In the gas phase, hydrogen (H) has an electron affinity of 73 kJ/mol as a free atom. What is the electron affinity of helium (He)? It is zero or negative, since the atom doesn't bind an extra electron.